Simulation summary

r2SCAN+rVV10 shifted to the HSE06 gap predicts that potassium silver arsenide (K2AgAs) (Cmcm) has a calculated absorption onset relative to the band gap of 0.40 eV, a photon energy hν at the 10 per micron onset of direct absorption of 2.41 eV, an absorption coefficient at 589 nm from direct transitions of 0.37 per μm and an ideal solar conversion efficiency of a 0.5 micron thick PV cell without phonon-assisted absorption of 16.2 %.
hybrid DFT (HSE06) gives C3H7N3O5 (C2/c) a calculated E_g^dir of 6.72 eV and a calculated fundamental gap including spin–orbit effects of 6.71 eV.
DFT (r2SCAN) predicts that the (010) surface of Ca8Al3 intermetallic (P-1) (Al-terminated, with 2 Ca beneath) has a work function Φ of 3.05 eV.
DFT (r2SCAN) gives CaZn2In (P4/mmm) (on the lattice of CaAu2In) a lowest zone-centre optic mode frequency (negative when imaginary) of 28.26 cm⁻¹.
r2SCAN + spin-orbit coupling gives electrons in SrLaAl3O7 (Cmm2) a largest ratio of power factor to scattering time at 300 K of 2.8 ×10¹⁰ W/(m K² s), a largest ratio of power factor to scattering time at 600 K of 6.8 ×10¹⁰ W/(m K² s) and a largest ratio of power factor to scattering time at 900 K of 8.9 ×10¹⁰ W/(m K² s).
DFT (r2SCAN) gives Sc6WBi2 intermetallic (P-62m) a CIELAB lightness L* of 73, an a* (CIELAB colour) of 8, a CIELAB b* of -1 and a CIELAB chroma C* of 9.
r2SCAN+rVV10 predicts that La4ZrP5 (I4) has an ε″ (interband, 0.5 eV) of 8.0, an ε″ (interband, 0.75 eV) of 2.6, an ε″ (interband, 1 eV) of 1.0, an ε″ (interband, 1.25 eV) of 2.5, an ε″ (interband, 1.5 eV) of 7.4 and an ε″ (interband, 2 eV) of 9.8.
DFT (r2SCAN) gives In4Ga2Bi intermetallic (Cmmm) a hyperbolic window width of 0.00 eV and an average imaginary part of the interband relative permittivity (800–2500 nm) of 70.
r2SCAN+rVV10 gives chromium niobium telluride (CrNbTe5) (P21/m) a net spin moment of 0.00 μB per atom.
DFT (r2SCAN) gives the (21-1) surface of Sc2O2(SeO3) (P21/c) (terminated by OSe (out of Sc2OSe), with O, a half layer of O, a half layer of O, O, 2 O, O, 2 Sc (out of Sc2OSe) and Sc2OSe beneath) an E_SS − E_V (filled surface states) of 0.21 eV and a mean tensile surface stress (τ_11 + τ_22)/2 of 0.2 N/m.
r2SCAN+rVV10 predicts that cesium gallium zirconium bromide (CsGaZrBr6) (P-31c) has a cell volume per atom of 40.3 A^3/atom.
r2SCAN+rVV10 gives I41md TaP(001) on Fm-3m Ir(111) a shortest nearest-neighbor distance across the interface of 2.56 Å.
r2SCAN+rVV10 gives BaLaCuS3 (Cmcm) a Cu–S nearest-neighbor distance of 2.33 Å, a La–S nearest-neighbor distance of 2.83 Å and a Ba–S nearest-neighbor distance of 3.15 Å.
DFT (r2SCAN) gives silver gold fluoride (Ag5AuF4) (Cm) a refractive index for light polarized along the b axis of 2.303, an index of refraction (polarization at polar angle 58° from z, azimuth 0° from x) of 2.348 and an index of refraction (polarization at polar angle 32° from z, azimuth 180° from x) of 2.646.
DFT (r2SCAN) predicts that TaNi2 intermetallic (I4/mmm) has an ε″ (interband, 0.5 eV) of 4.6, an ε″ (interband, 0.75 eV) of 17, an ε″ (interband, 1 eV) of 11, an ε″ (interband, 1.25 eV) of 11, an ε″ (interband, 1.5 eV) of 14 and an ε″ (interband, 2 eV) of 21.
DFT (r2SCAN) gives MgCuAl intermetallic (Imma) a cell volume per atom of 15.6 A^3/atom.
r2SCAN, against HSE06's band edges predicts that K on Sr's site in SrAl4O7 (C2/c) has an acceptor level above the VBM of 1.07 eV and a deepest defect transition level, from the nearer of the VBM and CBM of 1.07 eV.
DFT (r2SCAN) gives the (111) surface of C15 HfFe2 (Fd-3m) (terminated by 3 Fe, with Hf beneath) a work function Φ of 4.35 eV.
r2SCAN + spin-orbit coupling predicts that Na3AlB4O9 (P21/m) has a valence-band spin splitting of 0.00 meV, a k-linear spin-splitting coefficient of the valence band of 0.00 eV Å, a conduction-band spin splitting of 0.00 meV and a linear spin-splitting coefficient of the conduction band of 0.00 eV Å.
HSE06 + spin-orbit coupling predicts that CB electrons in Bi3AsSe3 (P21/m) has an absolute Seebeck coefficient S(T = 900 K) at doping level N = 1e+18 cm⁻³ of -53 uV/K, an absolute Seebeck coefficient S(T = 900 K) at doping level N = 1e+19 cm⁻³ of -78 uV/K, an absolute Seebeck coefficient S(T = 900 K) at doping level N = 1e+20 cm⁻³ of -158 uV/K and an absolute Seebeck coefficient S(T = 900 K) at doping level N = 1e+21 cm⁻³ of -80 uV/K.
DFT (r2SCAN) gives TaV5Cr6 intermetallic (Cmmm) a Ta spin moment magnitude (with SOC) of 0.18 Bohr magnetons, a V spin moment magnitude (with SOC) of 1.11 Bohr magnetons and a net spin moment μ_S from a spin-orbit calculation of 4.56 μB per formula unit.
DFT (PBEsol) predicts that tantalum cobalt germanide (TaCoGe) (P4/nmm) (at the lattice parameters of ZrCoGe) has a lowest zone-centre optic mode frequency (negative when imaginary) of 77.37 cm⁻¹.
In the lab, FePt3 (Pm-3m) shows an ordered moment of 3.3 μB (for Fe). DFT (r2SCAN) gives isoferroplatinum (FePt3) a highest spin moment in any atom-centred sphere of 3.61 Bohr magnetons.
Experimentally, RuGa (Pm-3m) has a formation enthalpy of -70.8 kJ/mol (powder, high-temperature direct synthesis calorimetry). optB86b-vdW predicts that B2 RuGa (Pm-3m) has a ΔH_f of -0.26 eV per atom.
DFT (r2SCAN) gives LaNi2Zn9 (I41/amd) a Ni–Zn nearest-neighbor distance of 2.48 Å and a La–Zn nearest-neighbor distance of 3.26 Å.
PET-MAD-S 1.6 (machine-learned potential) gives platinum tin selenide (PtSnSe) (Pca21) (remark: without LO-TO splitting) a highest optical phonon frequency at Γ of 209 cm⁻¹.
DFT (r2SCAN) predicts that vanadium aluminum boride (VAlB) (Cmcm) has a ⟨V_Bader⟩(V) of 10.2 Å³, a ⟨V_Bader⟩(Al) of 12.1 Å³ and a ⟨V_Bader⟩(B) of 10.3 Å³.
DFT (r2SCAN) predicts that Ta5Si3N (P63/mcm) has a mean atoms-in-molecules (AIM) charge on Ta of 1.11 e, a mean atoms-in-molecules (AIM) charge on Si of -1.28 e and a mean atoms-in-molecules (AIM) charge on N of -1.74 e.
DFT (r2SCAN) predicts that Ti6CoBi2 intermetallic (P-62m) has a ΔH_f of -0.22 eV per atom.
r2SCAN+rVV10 gives orthorhombic antiperovskite Ca3GeO (Pnma) a ΔH_f of -1.78 eV per atom.
DFT (r2SCAN) gives strontium erbium fluoride (SrErF5) (C2/c) a ΔH_f of -4.43 eV per atom.
vdW-DF2 predicts that TaRuCoAl intermetallic (F-43m) has a near-Fermi-level density of states (DOS, window half-width ≈ 0.4 eV) of 0.590 states/eV per atom, a near-E_F spin polarization of 42.83 % and a highest spin moment of any atom of 0.795 Bohr magnetons.